First-principles data

crystal  space group  case  method  result  experimental value
CuCs2H3  P63/mmc  -  r2SCAN+rVV10  electric field gradient (EFG) Vzz at copper nuclei 18.4 ×10²¹ V/m²; asymmetry parameter of the electric field gradient at Cu 0.00; abs(CQ) for Cu 98.0 MHz; highest NQR transition frequency for Cu 49.0 MHz; electric field gradient (EFG) Vzz at hydrogen nuclei 0.87 ×10²¹ V/m²; asymmetry parameter of the electric field gradient at H 0.14  -
VTe  P4/nmm  -  r2SCAN + SOC  vanadium orbital moment m_orb for S ∥ c -0.016 μB  -
BeZn3Te4(110)  P-43m  Te termination above 2 Zn, from the bulk band edges  r2SCAN+rVV10  surface ionization potential (IP) 5.4 eV  -
Nb3Ta2Mo2  R-3m  -  PET-OMAD-S (machine-learned potential)  bulk modulus B0 183 GPa  -
NbCu3Te3S  R3m  -  r2SCAN+rVV10 and r2SCAN  maximum longitudinal piezoelectric coefficient e33* 0.19 C/m²; maximum longitudinal piezoelectric coefficient d33* 3.7 pC/N; largest shear piezoelectric modulus d 4.7 pC/N; magnitude of the hydrostatic piezoelectric coefficient dh 1.9 pC/N; largest longitudinal open-circuit electric field per unit uniaxial stress 48.5 mV m/N; maximum thickness-mode electromechanical coupling coefficient k_t² 0.8 %  -
Lu2OSeF2  R-3m  -2% biaxial strain in the (11-20) plane  r²SCAN  lowest zone-centre optic mode frequency (negative when imaginary) 55.23 cm-1; average electronic part of the relative permittivity 4.637; directionally averaged long-wavelength refractive index 2.153  -
TiZrCa2O6  P21/c  at 300 K  r²SCAN  lattice thermal conductivity κL of an individual 100 nm crystallite along the a axis 3.6 W/mK; phonon thermal conductivity in the b direction inside one 100 nm grain 3.5 W/mK; lattice thermal conductivity along the c axis within a single 100 nm grain 3.4 W/mK  -
CsTa3O6(SeO3)2  P-3m1  -  r²SCAN  atomic volume 16 A^3/atom  volume = 15.47 Å³/atom (293 K, diffraction)
Ga38As33(001)  P-4m2  -  r2SCAN+rVV10  surface energy γ 0.8 J/m2  -
Rh (111)–ZrNCl monolayer interface  -  -  r2SCAN+rVV10  rigid work of separation 0.474 J/m2; interfacial spacing 2.84 Å; contact work function 5.21 eV; vacuum level shift on adding the 2D layer -0.467 eV  -
Ca(ClO2)2  Ccce  -  r2SCAN+rVV10  electron m* (∥ c) 0.63 m_e; electron effective mass along a 0.66 m_e; electron effective mass along [010] 1.2 m_e  -
In2LiPd  Fm-3m  -  r²SCAN  formation energy -0.5 eV atom⁻¹  -
GeO2  Pna21  -  r²SCAN  largest thickness-shear coupling k² 7.6 %; max. e31,f (clamped film) 0.28 C/m²; maximum energy harvesting figure of merit 1.8 GPa  -
WLiRbBr6  C2/c  -  r2SCAN+U+rVV10  electron effective mass along a 2.0 m_e; electron effective mass along [010] 3.9 m_e  -
L21 GaTiNi2  -  neutral Ni vacancy defect, Ni-rich  r²SCAN  formation energy 0.7 eV  -
VNb2Si2  P4/mbm  -  r²SCAN  mean net atomic charge of Nb from Bader analysis 0.81 e; mean net atomic charge of V from Bader analysis 0.75 e; mean net atomic charge of Si from Bader analysis -1.18 e  -